DFT (r2SCAN) gives MgRh3Al2 (P-3m1) a modulus of rigidity of 109 GPa, an elastic modulus (E) of 273 GPa, a Poisson's ratio σ of 0.25, a mass density of 7.89 g/cm3, an incompressibility K of 185 GPa and a universal anisotropic index of 0.00. DFT (r2SCAN) gives Ni2Rh4Pt3 (C2/m) a Ni 3d projected DOS at the Fermi level (states/eV per Ni atom) of 1.10, a Rh 4d projected DOS at the Fermi level (states/eV per Rh atom) of 1.26 and a Pt 5d projected DOS at the Fermi level (states/eV per Pt atom) of 0.85. vdW-DF2 gives Co₆GeMn₄Si (Amm2, no. 38) (remark: doubtful: it includes the strain energy of another functional's geometry) a formation energy referenced to the Cmmm phases of Mn₂Co₃Si and Mn₂Co₃Ge of 4.438 meV/atom. DFT (r2SCAN) predicts that interstitial P in Ta2GaC MAX phase (P63/mmc) has a binding energy E_b of one inserted P atom of -1.81 eV, a change in cell volume induced by one extra phosphorus atom of 6.2 Å3 and a change in total magnetic moment of the cell on adding one P atom of 0.00 Bohr magnetons. HSE06 with spin–orbit coupling predicts that p-type conduction in CsN₂Nb (Fd-3m, no. 227) has a thermoelectric power at room temperature and a carrier density of 1e+18 cm⁻³ of 644 μV K⁻¹, a thermoelectric power at room temperature and a carrier density of 1e+19 cm⁻³ of 446 μV K⁻¹, a thermoelectric power at room temperature and a carrier density of 1e+20 cm⁻³ of 248 μV K⁻¹ and a thermoelectric power at room temperature and a carrier density of 1e+21 cm⁻³ of 65 μV K⁻¹. DFT-PBEsol predicts that Ag4H3F (I4/mmm) (remark: without LO-TO splitting) has a highest phonon wavenumber at q = 0 (without LO–TO splitting) of 1714 cm^-1. DFT (r2SCAN) predicts that AgGa₄Sr (Cmcm, no. 63) has a bare intraband plasma frequency ħω_p of 4.55 eV, a smallest principal value of unscreened ħω_p of 4.00 eV, a lowest plasmon frequency of 12.77 eV, a localized surface plasmon resonance quality factor −ε_1/ε_2 at 633 nm of 0.72, an absorptance averaged over the solar spectrum in the opaque limit of 26 % and a T_vis of a 10 nm film of 17 %. DFT (r2SCAN) predicts that Ba2Cu2Zn3 (C2/m) has an avg. Bader charge (Ba) of 1.02 e, an avg. Bader charge (Cu) of -0.52 e and an avg. Bader charge (Zn) of -0.33 e. DFT (r2SCAN) predicts that Ag12ZnSn3 (P4/mmm) has a plasma frequency of 6.88 eV, an rms band velocity at the Fermi level of 10.8 ×10⁵ m/s, an electrical resistivity times electron MFP of 11.7 ×10⁻¹⁶ Ω m², a smallest intraband plasma frequency of 6.57 eV, a largest intraband plasma frequency of 7.03 eV and a product of resistivity and electron mean free path along the most favourable axis of 11.2 ×10⁻¹⁶ Ω m². hybrid DFT (HSE06) gives H at an interstitial site (Hᵢ) in amorphous zirconium-oxygen (33.3 at.% Zr and 66.7 at.% O) (remark: this method missed its lab check; a learned potential made the glass) a trap level σ over sites (vertical transition -1 → 0, energies from E_v) of 0.18 eV. DFT (r2SCAN) predicts that Ta₃WZr₂ (R-3m, no. 166) has a ρλ along the worst axis of 10.4 ×10⁻¹⁶ Ω m². DFT (r2SCAN) gives a (110)-oriented surface of CCoTb (P4₂/mmc, no. 131) a surface energy per unit area of 2.21 J m-2. HSE06 with spin–orbit coupling predicts that Nb₂PdS₆ (C2/m, no. 12) has a S (undoped, third-best conducting axis, 300 K) of 57 μV K⁻¹, a S (undoped, third-best conducting axis, 600 K) of 15 μV K⁻¹ and a S (undoped, third-best conducting axis, 900 K) of -51 μV K⁻¹. DFT (r2SCAN) predicts that BiPd₂Sc₅ (I4/mcm, no. 140) has a cell volume per atom of 21.6 Å³/atom. DFT (r2SCAN) gives Ge₄Ni₃TiY₂ (P-4m2, no. 115) an interband ε_2 at 3 eV of 12 and an interband ε_2 at 5 eV of 9.8. DFT (r2SCAN) predicts that CaHNaO₄Si (P2₁, no. 4) has a calculated energy band gap of 5.24 eV. r²SCAN+rVV10 gives Ba₄Pd (I4/mmm, no. 139) a number of electrons per f.u. not assigned to any atom of 0.13. r²SCAN with spin–orbit coupling predicts that electrons in BaHgS2 (Pmc21) has a thermoelectric power at room temperature and a carrier density of 1e+18 cm⁻³ of -381 μV K⁻¹, a thermoelectric power at room temperature and a carrier density of 1e+19 cm⁻³ of -192 μV K⁻¹ and a thermoelectric power at room temperature and a carrier density of 1e+20 cm⁻³ of -58 μV K⁻¹. DFT (r2SCAN) gives Fe3Co4Ge2 (P-3m1) a 3d orbital population per Fe atom (occupied states) of 6.7, a DOS-weighted average of E − E_F over occupied Fe 3d states of -3.33 eV, a 3d orbital population per Co atom (occupied states) of 7.9, a DOS-weighted average of E − E_F over occupied Co 3d states of -2.68 eV, a 4s orbital population per Ge atom (occupied states) of 1.4 and a DOS-weighted average of E − E_F over occupied Ge 4s states of -10.35 eV. DFT (r2SCAN) predicts that CaIn₄LaPd₂ (Amm2, no. 38) has a color coordinate L* of 79, an a* (CIELAB colour) of -2, a b* of 0.00 and a chroma (C*_ab) of 2. DFT (r2SCAN) predicts that a (01-12)-oriented surface of α-AgAlO₂ (O-terminated, with AgAl beneath, from the bulk band edges) has a surface ionisation energy of 5.63 eV. hybrid DFT (HSE06) predicts that N substituting for S in ReSSe (I-4m2) (1 in 8) has a calculated largest energy gap near the Fermi level of 0.887 eV and a calculated electronic gap between occupied and empty levels of 0.000 eV. In experiments on undoped ReSSe (alloy, P-1), the optical gap is 1.39 eV (exciton peak in optical absorption). DFT (r2SCAN) predicts that Mo₄Nb₃Ti₂ (P-3m1, no. 164) has a real part of the relative permittivity at 633 nm of -2.8 and an ε_2 at 633 nm of 26. DFT (r2SCAN) gives B₂TaTi (Amm2, no. 38) a bare intraband plasma frequency ħω_p of 4.99 eV, a smallest principal value of unscreened ħω_p of 3.81 eV, a lowest plasmon frequency of 22.02 eV, an absorptance averaged over the solar spectrum in the opaque limit of 47 %, a T_vis of a 10 nm film of 24 % and a bandwidth of hyperbolic dispersion of 0.00 eV.